Computed values

[r2SCAN] Ag2ZnIn2S5 (space group Cm): maximum TSM electromechanical coupling k² = 4.0 %, maximum effective transverse piezoelectric coefficient e_31,f = 0.36 C/m2, maximum harvesting FOM (e_31,f)²/(ε_0ε_r) = 1.5 GPa
[r2SCAN] YVO4 (space group I41/amd), at 1.5 GPa: lowest optical phonon frequency at Γ (imaginary shown as negative) = 82.75 1/cm, mean κ_lat (T = 300 K) = 9.639 W/(m K), phonon thermal conductivity perpendicular to the c-axis at 300 K = 8.623 W/(m K), lattice thermal conductivity κ_L along c at 300 K = 11.67 W/(m K), isotopically pure lattice thermal conductivity κ_pure at 300 K, averaged over x, y and z = 9.649 W/(m K); vs lab value: YVO4 (I41/amd): thermal conductivity 7 W/(m K) (single crystal, along a, undoped, approximate literature average), thermal conductivity 9.5 W/(m K) (single crystal, along c, undoped, approximate literature average); YVO4 (I41/amd) at ambient pressure: thermal conductivity 8.9 W/(m K) (in the basal plane, 295 K, quasi-one-dimensional flash method)
[r2SCAN] rock-salt TiN (space group Fm-3m), dilute Pd solute (remark: it replaces Ti): dissolution enthalpy under solute-saturated conditions = 3.45 eV, volume change = 4.9 Å³ per solute atom
[GW (G₀W₀@r²SCAN)] BaSrMgP₂ (space group #36): computed E_gap = 1.99 eV
[r2SCAN] NiAuAg₂ (space group #160): crystallographic density D_x = 12.42 g cm⁻³, average nearest-neighbor distance = 2.702 angstrom, lattice constant a = 2.836 angstrom, c = 27.14 angstrom, Ni–neighbour distance averaged over the 12 closest atoms = 2.748 angstrom
[r²SCAN + SOC] SnGeSi2 (space group I-42d) (remark: The undoped crystal's own electrons and holes change the coefficient by 10 μV/K or more up to 10¹⁹ per cm³ at 900 K, and the second set's often at heavier doping and lower temperature too. Those values hang on the gap, and on giving electrons and holes the same relaxation time. r2SCAN usually makes a gap too narrow. HSE06 gives these bands a gap of 0.97 eV): Seebeck coefficient α at 600 K without doping = -56 μV/K, Seebeck coefficient α at 900 K without doping = -51 μV/K
[r²SCAN+rVV10] amorphous Zr56Ti44 oxide (remark: a learned potential made the glass): ⟨Z*⟩ of O = -2.61 e, ⟨Z*⟩ of Ti = 5.01 e, ⟨Z*⟩ of Zr = 5.36 e
[r2SCAN] SnRuSbO₆ (space group #102), T/K = 300: lattice thermal conductivity (κ_l) along [100] = 29 W/(m K), κ_lat (b axis) = 29 W/(m K), lattice thermal conductivity κ_l in the c direction = 38 W/(m K)
[r2SCAN] Bi₃O₂F₅ (space group #62): formation enthalpy = -2.21 eV atom⁻¹
[r2SCAN] SrAgAs (space group #189): root-mean-square displacement of Sr along one axis at 0 K = 0.042 angstrom, root-mean-square displacement of Ag along one axis at 0 K = 0.050 angstrom, root-mean-square displacement of As along one axis at 0 K = 0.043 angstrom
[r²SCAN with HSE06 band edges] Na₂Ga₂GeO₆ (space group #12), point defect Si_Ga, in the growth regime where the defect forms most readily (remark: further charges may be stable): defect formation energy at mid-gap = 0.51 eV
[r2SCAN] NbCoAuZn (space group #99): hyperbolic spectral bandwidth Δ(ħω) = 0.00 eV, mean imaginary part of the interband dielectric function from 800 to 2500 nm = 37
[r²SCAN+rVV10] La5RhSe4 (space group I4/mmm): shear modulus = 34.3 GPa, Young's modulus = 88.9 GPa, transverse contraction ratio = 0.29, crystallographic density D_x = 6.64 g cm⁻³, inverse volume compressibility = 71.7 GPa, elastic anisotropy index Aᵁ = 1.6
[r²SCAN + SOC] Ba₂GaSbS₅ (space group #36): valence-band spin splitting = 2 meV, spin splitting Δ_CB = 7 meV, spin-splitting coefficient α for conduction electrons = 0.12 eV Å
[r2SCAN] CaPdAl₄ (space group #63): absorption cross section per unit volume of a small sphere in water from 400 to 700 nm = 14 μm²/μm³, absorption cross section per unit volume of a small sphere in water from 700 to 1350 nm = 4.5 μm²/μm³
[PBEsol] fluorite-type SrCl2 (space group Fm-3m): lowest optical phonon frequency at Γ (imaginary shown as negative) = 141.3 1/cm, mean κ_lat (T = 300 K) = 2.849 W/(m K), isotopically pure lattice thermal conductivity κ_pure at 300 K, averaged over x, y and z = 2.872 W/(m K); vs lab value: thermal conductivity 2.3 W/(m K) (300 K)
[r²SCAN+rVV10] RbAgBrCl (space group #63): conduction-band effective mass = 0.37 m_0
[PBEsol+SOC] TiFeNi₂ (space group #139), constrained to the TiFePt₂ lattice (remark: doubtful): density of states N(E) averaged over approximately E_F ± 0.2 eV = 0.956 states/eV per atom, max. atomic spin moment m_s = 2.594 μB, magnitude of the largest atomic orbital magnetic moment = 0.083 μB
[a dielectric-dependent hybrid + SOC] SrHf₀.₂₅Sn₀.₇₅O₃/KTaO₃ on a (001) SrZrO₃ substrate (remark: this method failed a lab check: barrier for electrons): conduction band discontinuity ΔE_c (positive if higher in KTaO₃) = -0.938 eV
[r²SCAN+rVV10] C₁₃H₁₂Cl₃N₃Zn (space group #2): cell volume per atom = 11.0 Å3/atom
[HSE06] zircon-type hafnium silicate, nearest-neighbor V_Si–P_Si pair (remark: P_Si–v_Si(+1) can rearrange into a lower defect; P_Si–v_Si can rearrange into a lower defect; shallow levels aren't counted): highest thermodynamically stable charge state = 1 e
[HSE06 + SOC] Ag2ZnSnTe2S2 (space group Fmm2), holes: (S²σ/τ)_max at T = 300 K = 23 ×10¹⁰ W/(m K² s), (S²σ/τ)_max at T = 600 K = 48 ×10¹⁰ W/(m K² s), (S²σ/τ)_max at T = 900 K = 64 ×10¹⁰ W/(m K² s)
[r2SCAN] TlCuZrTe₃ (space group #63): B_0 = 32 GPa
[r2SCAN] Ti₂CoAl₃ (space group #166), (11-20)-oriented surface: work function φ = 4.27 eV
[PBEsol] chromium gallium carbide (space group #160), (11-20)-oriented surface, thickness t = 4.2 Å: net magnetic moment μ = 0.33 μB per atom
[r²SCAN+rVV10] CuP (space group #14), treated as non-magnetic: cell volume per atom = 14.2 Å3/atom
[r2SCAN] BaZnSn (space group P-6m2): bare intraband plasma frequency ħω_p = 1.57 eV, lowest principal unscreened plasma frequency = 0.87 eV, energy of the lowest-lying plasmon = 10.02 eV, −Re(ε)/Im(ε) at a wavelength of 633 nm = 0.08, solar absorptance α_s (opaque) = 55 %, T_lum (film thickness 10 nm) = 44 %
[r2SCAN] LaPS (space group #62), T/K = 600: a-axis lattice thermal conductivity of a single 100 nm grain = 1.9 W/(m K), lattice thermal conductivity along the b axis within a single 100 nm grain = 2.9 W/(m K), lattice thermal conductivity along the c axis within a single 100 nm grain = 1.1 W/(m K)
[r2SCAN] Zr₂IrZn (space group #11), 193Ir Mössbauer spectrum: chemical isomer shift of Ir relative to iridium metal = 2.14 mm/s
[r2SCAN] In24CrSi23O72 (space group C2) (remark: the magnetic order is undecided): net magnetic moment μ = 0.02 μB per atom
[B3LYP, of the electrons alone, at long wavelengths] CaGe₃Se₄ (space group #160): linear birefringence = 0.313, refractive index = 3.241
[rev-vdW-DF2] Co₃Si (space group #221): formation enthalpy = -0.28 eV atom⁻¹